We ran r2SCAN+rVV10 on Ba2ZnBi6 (space group C2/m) and found that its real dielectric function ε1(633 nm) is -10 and its imaginary permittivity ε″ at 633 nm is 21.
We ran r2SCAN+U on MgMo2O5 (space group Cmcm) (calculated at 300 K) and found that its κ_lat (a axis) is 7.4 W/(m·K), its lattice thermal conductivity κl in the b direction is 5.9 W/(m·K) and its κph ∥ c is 6.7 W/(m·K).
We ran r2SCAN+rVV10 on CsUTiSe5 (space group Pmma) and found that its average Bader volume of Cs is 35.5 Å3, its average Bader volume of U is 19.7 Å3, its average Bader volume of Ti is 9.6 Å3 and its average Bader volume of Se is 30.8 Å3.
We ran r2SCAN with spin–orbit coupling on holes in InGa3O6 (space group Cm) and found that its thermopower at 300 K for a doping level of 1e+18 cm⁻³ is 707 μV/K, its thermopower at 300 K for a doping level of 1e+19 cm⁻³ is 509 μV/K, its thermopower at 300 K for a doping level of 1e+20 cm⁻³ is 311 μV/K and its thermopower at 300 K for a doping level of 1e+21 cm⁻³ is 117 μV/K.
We ran r²SCAN on Ni4Pt7Al (space group P-1) and found that its Fermi-level DOS including spin-orbit effects is 0.89 per eV per atom and its cohesive energy Ec including the spin-orbit interaction is 5.07 eV/atom.
When amorphous Si58Sr35Ba7 oxide is calculated with r2SCAN+rVV10 (remark: a learned potential made the glass), the phonon heat capacity Cv(500 K) in the harmonic approximation is 0.657 J/g·K and the phonon heat capacity Cv(600 K) in the harmonic approximation is 0.689 J/g·K.
We ran r2SCAN+rVV10 on ordered Cs0.75K0.25S (space group Immm) and found that its zz component of the K electric-field-gradient tensor in its principal axis system is 5.41 ×10²¹ V/m², its EFG asymmetry (K) is 0.19, its size of the K NMR quadrupolar coupling CQ is 7.88 MHz, its highest NQR transition frequency for K is 3.97 MHz, its zz component of the S electric-field-gradient tensor in its principal axis system is 27.6 ×10²¹ V/m² and its EFG asymmetry (S) is 0.01.
We ran r2SCAN+rVV10 on aluminum titanium oxide glass (Al0.86Ti0.14O1.57) (remark: a learned potential made the glass) and found that its Cahill minimum lattice thermal conductivity at 300 K is 1.4 W/(m·K), its Cahill-Pohl minimum thermal conductivity at high temperature is 2.0 W/(m·K), its speed of sound (longitudinal) is 8.13 km s⁻¹ and its S-wave velocity is 4.44 km s⁻¹.
When CsYbInTe3 (space group Cmcm) is calculated with r2SCAN+rVV10, the net spin moment with SOC is 0.10 μB per formula unit.
When Cs2CuH3 (space group P63/mmc) is calculated with r2SCAN+rVV10, the average volume per atom is 23.6 Å^3/atom.
When CdGeN2 (space group Pna21) is calculated with r2SCAN+rVV10, the ρ_calc is 6.80 g/cm3, the decomposition energy (negative if stable) is -26 meV atom⁻¹ and the cohesive energy is 3.91 eV/atom.
When a (010) slab of Sc6ZnSe5 (space group C2/m) (17.2 Å thick layer) is calculated with HISS, the work function is 2.76 eV.
When Mg3Al14O24 (space group Cm) is calculated with r²SCAN, the Froehlich coupling parameter of the electron polaron is 1.66, the Eb (electron polaron) is 168 meV, the polaron-renormalized electron effective mass is 0.55 m0, the Frohlich coupling strength for holes is 10.4 and the average longitudinal optical (LO) phonon energy is 99 meV.
We ran r2SCAN with HSE06 band edges on the point defect N_O in SiO2 (space group I-42d) (at the chemical potential limit most favorable to the defect) and found that its formation energy (charge +1, Fermi level at VBM) is 1.29 eV, its formation energy (charge 0, Fermi level at VBM) is 2.58 eV and its formation energy (charge -1, Fermi level at VBM) is 6.58 eV.
When Rb2Mg3SiAs4 (space group C222) is calculated with r2SCAN+rVV10, the zz component of the Rb electric-field-gradient tensor in its principal axis system is -2.41 ×10²¹ V/m², the EFG asymmetry (Rb) is 0.83, the size of the Rb NMR quadrupolar coupling CQ is 7.78 MHz, the highest NQR transition frequency for Rb is 4.31 MHz, the zz component of the Si electric-field-gradient tensor in its principal axis system is 0.145 ×10²¹ V/m² and the EFG asymmetry (Si) is 0.07.
When GdBiV2O8 (space group I-4m2) is calculated with r²SCAN, the E_form is -2.68 eV/atom.
We ran r2SCAN+rVV10 on a vertical GeI2/PdS2 heterostructure of monolayers and found that its interface binding energy is 12.35 meV/Å^2, its interlayer distance is 3.448 Å and its interface dipole (ID) is -0.067 eV.
When CoAu2Sn2 (space group P3m1) is calculated with PBEsol, the lowest zone-centre optic mode frequency (negative when imaginary) is 64.72 cm^-1.
We ran r²SCAN on Na2Li2MgZnTe4 (space group Cm) (+1.2% uniaxial strain along [010]) and found that its calculated minimum direct band gap is 1.627 eV.
We ran r2SCAN with HSE06 band edges on Nb vacancy in Mg3Nb6O11 (space group P-3m1) (in the growth that favours it most) and found that its formation energy ΔEf with the Fermi level at the center of the bandgap is 3.21 eV.
We ran r²SCAN on Li3Mn2US6 (space group C2/m) and found that its average Bader volume of Li is 3.7 Å3, its average Bader volume of Mn is 11.4 Å3, its average Bader volume of U is 17.7 Å3 and its average Bader volume of S is 27.7 Å3.
We ran r²SCAN on ThFeIr2 (space group P4/mmm) and found that its average volume per atom is 17.7 Å^3/atom.
We ran SevenNet-l3i5 (machine-learned potential) on Ga4Al2N5P (space group Cm) (at p = 2 GPa) and found that its average volume per atom is 12.4 Å^3/atom.
In the lab, CrB2 (P6/mmm) shows a shear modulus of 175 GPa (single crystal, 300 K, rectangular parallelepiped resonance), a Young's modulus of 540 GPa, a Poisson's ratio of 0.206 (single crystal, 300 K, rectangular parallelepiped resonance), a C11 of 583.7 GPa (single crystal, 300 K, rectangular parallelepiped resonance), a C12 of 117.3 GPa (single crystal, 300 K, rectangular parallelepiped resonance) and a C13 of 119.7 GPa (single crystal, 300 K, rectangular parallelepiped resonance). When AlB2-type CrB2 is calculated with HSE06+D3, the shear modulus (isotropic average) is 230 GPa, the polycrystalline Young's modulus E is 533 GPa, the isotropic Poisson's ratio is 0.159, the stiffness matrix element C11 is 686 GPa, the stiffness matrix element C12 is 115 GPa and the stiffness matrix element C13 is 93.6 GPa.